tetragonal ordered Cd$_{0.5}$Zn$_{0.5}$SnO$_2$ [#99]
functional: LDA
harmonic mean of the directional hole effective masses: 0.687 m0

trigonal NaAcS$_2$ [#156]
functional: r2SCAN
ion-clamped dielectric constant: 4.39
lowest optic-mode frequency ω$_{opt}$,min: 13 cm^-1
highest zone-centre phonon wavenumber with the longitudinal-optical (LO) correction: 281 cm^-1
Na vibrational wavenumber (in phase with its own images): 125 cm^-1

trigonal La$_3$Ga$_5$ZrO$_{14}$ [#150]
functional: r2SCAN, for one domain at 0 K
abs(d$_{33}$): 0.0 pC/N

tetragonal LaIrAl$_4$Si$_2$ (001) [#123]
functional: PET-MAD (on structures that it relaxed, not DFT)
energy barrier for dissociating gaseous H$_2$ on the surface from a machine learning force field (MLFF), with structures optimised by the same model: 0.32 eV
H$_2$ dissociation barrier from the adsorbed state, with energies and relaxed structures from a machine-learned interatomic potential: 0.43 eV

rhombohedral ordered MgZr$_{0.5}$Ti$_{0.5}$S$_3$ [#146], -3% strain applied along the [11-20] axis
functional: GLLB-SC
calculated band-gap energy: 1.91 eV

bcc Na, 8 GPa
functional: revTPSS
average DOS within approximately ±0.2 eV of the Fermi level: 0.360 states/eV per atom
mean carrier speed at the Fermi energy: 11.68 10⁵ m/s

tetragonal SnI$_2$·2H$_2$O [#119]
functional: rev-vdW-DF2
mean atomic volume: 20.2 A^3/atom

tetragonal Ca$_2$Bi [#139]
functional: PBEsol
mean atomic volume: 32.1 A^3/atom
expt.: volume = 30.71 Å³/atom (diffraction)

ScAlN2 [R3m], on the lattice of GaAlN2
functional: PBEsol
remark: doubtful
harmonic mean of the directional hole effective masses: 3.287 m0

hexagonal Na$_3$Mn$_2$Sn$_2$ [#191], double counting: fixed, kelvin: 600
functional: PBEsol+DMFT at 600 K with a fixed double counting
magnetic-ion contribution to the states at the poorer edge of the DMFT gap (0 if there is no gap or a wide band sets it): 0.0 %

cubic CaCdIn$_6$ [#225], wavelength: 532, thickness: 10
functional: PBEsol
minimum plasma energy over polarizations: 7.50 eV
R(532 nm): 87 %
−Re(ε)/Im(ε) at a wavelength of 532 nm: 2.84
CIELAB L*: 95
colour coordinate a*: -1
CIELAB b*: 4

Na3Sc3Zr2Se10 [Cm]
functional: HSE06
calculated band-gap energy: 1.15 eV

trigonal BaTiTeO$_6$ [#149]
functional: HSE06
E$_{form}$: -2.32 eV/atom

Ga2SeS [P-3m1], sheet, 2 layers
functional: PBE+D3(BJ)
cleavage energy E$_{cl}$: 0.29 J/m²

monoclinic VSiN$_3$ [#9]
functional: r2SCAN
mean atomic volume: 13.5 A^3/atom

orthorhombic BiScO$_3$ [#62], temperature: 300
functional: r2SCAN
r2SCAN Boltzmann-transport lattice thermal conductivity κ$_l$ along the best-conducting direction at 300 K: 2.80 W/mK
smallest eigenvalue of the κ$_L$ tensor at 300 K (r2SCAN-BTE): 2.71 W/mK
ratio of largest to smallest principal lattice thermal conductivity at 300 K from the phonon Boltzmann equation at the r²SCAN level: 1.03
isotope-pure κ$_{ph}$ at T = 300 K, averaged over directions (BTE, r2SCAN): 2.74 W/mK
mean phonon Γ/ω (r2SCAN, 300 K): 4.1 %
r2SCAN coherence fraction κ$_C$/(κ$_P$ + κ$_C$) at 300 K: 20 %